DFT results

SnGe4Si (space group P3m1), (11-20) surface, 4.1 Å film, hydrogen-capped by PET-OMat-S+D3(BJ) (machine-learned potential) → γ (relative to bulk and molecular H<sub>2</sub>) 0.335 J m-2
Ca2GaTaO6 (space group R-3) by r²SCAN → magnetic moment 0.0 μB/atom
intermetallic NbBe<sub>5</sub> (space group P6/mmm, No. 191) by PBEsol with the coupling to phonons → electronic specific heat coefficient γ 7.93 mJ/(mol K²)
intermetallic SrLa<sub>3</sub>Bi<sub>2</sub> (space group Immm, No. 71) by SevenNet-0 (machine-learned potential) → speed of sound (shear waves, polycrystal) 1.094 km/s, Debye temperature from elastic constants 112.1 K
LiH (space group Fm-3m) by PBEsol → Poisson's ratio from the Hill-averaged bulk and shear moduli 0.070, v<sub>L</sub> (polycrystal) 10.75 km/s, speed of sound (shear waves, polycrystal) 7.312 km/s, Debye temperature from elastic constants 1192 K; vs lab value: Poisson's ratio 0.106 (isotropic average of measured elastic constants), longitudinal speed of sound 10.67 km/s (polycrystal, 298 K, 6Li isotope, ultrasound), transverse speed of sound 6.83 km/s (polycrystal, 298 K, 7Li isotope, Voigt average of single-crystal constants, ultrasound), Debye temperature 1190 K (calorimetric, 7Li isotope, low-temperature value)
PbSbO<sub>2</sub>Br (space group I4mm, No. 107) by HSE06 → calculated bandgap energy 2.3 eV; vs lab value: PbSbO2Br (alloy, I4/mmm): band gap 2.67 eV (UV/Vis diffuse reflectance)
HfZrNbN<sub>3</sub> (hafnium zirconium niobium nitride) (space group I4mm, No. 107), (001) in-plane biaxial strain of +1% by PBEsol → V/N 11 A^3/atom
Ga<sub>2</sub>S<sub>2</sub>Te (space group I4<sub>1</sub>md, No. 109), (001) in-plane biaxial strain of +3.6% by PBEsol → total (electronic + ionic) dielectric constant 9
cubic perovskite KTaO<sub>3</sub>, (001) in-plane biaxial strain of +2% by PBE → calculated bandgap energy 2.0 eV; vs lab value: KTaO3 (Pm-3m): band gap 3.5 eV (n-type)
NaCa<sub>3</sub>Ag<sub>2</sub>O<sub>6</sub> (sodium calcium silver oxide) (space group Cm, No. 8) by r2SCAN+rVV10 → formation energy per atom -1.9 eV atom⁻¹
intermetallic AuSn<sub>4</sub> (space group P4/mcc, No. 124) by PBE → V/N 26 A^3/atom; vs lab value: AuSn4 (Aea2): volume 24.84 Å³/atom (diffraction)
AcCl<sub>2</sub>F (space group P6<sub>3</sub>/mmc, No. 194) by r2SCAN+rVV10 → sliding barrier ΔE<sub>slide</sub> 2.62 meV Å⁻², interlayer sliding barrier (at the harder gap if there are two) 2.62 meV Å⁻²
HfMo<sub>3</sub>Te<sub>8</sub> (hafnium molybdenum telluride) (space group Pm, No. 6) by optB88-vdW (remark: doubtful: it includes the strain energy of another functional's geometry) → formation energy per atom -0.3 eV atom⁻¹
L11 NiCu (space group R-3m) by r²SCAN → ⟨v<sub>F</sub>⟩ 4.019 10⁵ m/s, maximum local spin moment 0.533 μB
NaNCO (space group R3m), +1% biaxial strain in the (0001) plane by optB88-vdW → effective mass of electrons 0.65 m0
ordered Sn<sub>0.25</sub>Si<sub>0.75</sub> (space group P3m1, No. 156) by PBEsol → V/N 23 A^3/atom
MgGeN<sub>2</sub> (space group R-3m, No. 166), +0.8% [0001] uniaxial strain by PET-OMAD-S (machine-learned potential) → elastic strain energy 0.822 meV atom⁻¹, longitudinal stress in uniaxial tension (+) or compression (−) 3.502 GPa
SnO (tin oxide) (space group Pmn2<sub>1</sub>, No. 31), atomically thin sheet, number of layers: 2 by r2SCAN+rVV10 → energy of cleavage 0.4 J m-2
Hg3O2(NO3)2 (space group R-3m) by r2SCAN+rVV10 → calculated bandgap energy 1.2 eV
α-SnSe by r²SCAN → electron density-of-states effective mass 0.47 m0, m*<sub>e</sub> along the lightest axis 0.22 m0, largest principal value of the conduction-band effective mass tensor 0.48 m0, energy separation to the next conduction band at the CBM 0.82 eV, hole density-of-states effective mass 1.06 m0, minimum eigenvalue of the hole effective-mass tensor 0.29 m0; vs lab value: hole mass 0.15 m_e (orthorhombic, density-of-states)
Tl2BaSnTe4 (space group I-42m) by r2SCAN+rVV10 → mass density 6.95 g/cm³, E<sub>compound</sub> − E<sub>competing</sub> phases 0 meV atom⁻¹, energy of cohesion 3.32 eV atom⁻¹
VMoF<sub>6</sub> (vanadium molybdenum fluoride) (space group P312, No. 149) by r2SCAN+U → magnetic moment 0.6 μB/atom
Li2AgO2 (space group P-4m2) by r²SCAN → mass density 4.78 g/cm³, E<sub>compound</sub> − E<sub>competing</sub> phases 113 meV atom⁻¹, energy of cohesion 3.57 eV atom⁻¹, Fermi-level density of states 0.26 per eV per atom
AlSb (space group F-43m) by PBE → V/N 30 A^3/atom; vs lab value: volume 28.86 Å³/atom (diffraction)